First-principles data

Calculations on a Mg-for-Sc substitution in ScGeSbO6 (P42nm) with r2SCAN with HSE06 band edges (remark: further charges may be stable) yield a zero-phonon line for electron capture in charge state 0 of 2.97 eV, a Franck–Condon shift for electron capture at charge 0 of 1.19 eV, an average phonon energy for electron capture in charge state 0 of 58 meV, a Huang–Rhys factor (lower bound) for electron capture in the 0 charge state of 20.5, a classical ΔE_b for nonradiative electron capture at charge 0 of 0.67 eV and an emission peak energy for radiative electron capture in charge state 0 of 1.78 eV.

With r2SCAN, we obtain for the a-HfO2–TaSi interface (remark: a learned potential made the glass; this method failed a lab check: effective work function on HfO₂) an effective work function of 4.00 eV.

Calculations on Sr2Ag4Zn3Ga (P-4m2) with r2SCAN yield a shear modulus of 14.6 GPa, a Young's modulus of elasticity of 40.5 GPa, a Poisson's coefficient ν of 0.39, a ρ of 6.66 g/cm^3, a bulk modulus B of 59.4 GPa and an elastic anisotropy (universal index) of 2.3.

With MACE-MPA-0 (machine-learned potential), we obtain for TiPdZn2 (Pmmn) an E_f of -0.4 eV/atom.

Calculations on ordered In2Se0.5S2.5 (Pmmn) with HSE06 + spin-orbit coupling yield an undoped electrical conductivity over relaxation time along the a axis at 900 K of 0.0027 ×10¹⁸ per Ω m s, an intrinsic σ/τ along b at 900 K of 0.0033 ×10¹⁸ per Ω m s and a ratio of c-axis electrical conductivity to relaxation time at 900 K without doping of 0.0028 ×10¹⁸ per Ω m s.

With LDA, we obtain for B19 WIr a density of states within about 0.4 eV of the Fermi energy of 0.641 states/eV per atom.

Calculations on MgSc2S4(110) [Fd-3m] deposited on ZrSe3(001) [P21/m] with r2SCAN+rVV10 with HSE06 band edges yield an E_v(film) - E_v(substrate) of -0.387 eV and an E_c(film) - E_c(substrate) of 1.27 eV.

Calculations on C at an interstitial site in bixbyite yttrium sesquioxide with r2SCAN with HSE06 band edges yield a transition level ε(-1/-2) measured from the VBM of 4.57 eV and a transition level ε(-1/-2) measured down from the CBM of 1.08 eV.

With r2SCAN, we obtain for CoRu (Pmma) a volume-specific absorption cross-section σ_abs/V of a small sphere in H₂O (400–700 nm) of 6.8 μm²/μm³ and a volume-specific absorption cross-section σ_abs/V of a small sphere in H₂O (700–1350 nm) of 2.3 μm²/μm³.

With HSE06, we obtain for SrZn2N2 (P-3m1) a theoretical E_g of 1.7 eV. In experiments on it, the band gap is 1.6 eV (powder).

Calculations on a (10-11) slab of CaCu5-type lanthanum pentanickel (top layer a half-occupied layer of Ni, then Ni and LaNi2) with r2SCAN yield a site-projected magnetic moment of the outermost Ni atoms of 0.69 μB.

With r2SCAN+rVV10, we obtain for ordered SnTe0.8Se0.2 (I4/mmm) an E_f of -0.3 eV/atom.